CsLi7P4O14 (P-1, Z = 2, 293 K, diffraction) | experimental | conventional cell volume 626 Å³
Fe2N (P-31m, Z = 3, diffraction) | experimental | conventional cell volume 88 Å³
LuH3 (LaF3 type (tysonite), P63/mmc, Z = 2) | experimental | conventional cell volume 71 Å³
KNiAu3(CN)6 (P312, 17 atoms per cell, 100 K, X-ray diffraction) | experimental | conventional cell volume 306 Å³